Simulation summary

- CdI2-type Se2Sn, +1.5% [1-100] uniaxial strain: r2SCAN+D3(BJ) (remark: doubtful) c-axis lattice thermal conductivity at 300 K 1.642 W/mK [expt.: unstrained Se2Sn (P-3m1): thermal conductivity = 0.9 W/(m K) (single crystal, along c, 300 K, laser flash)]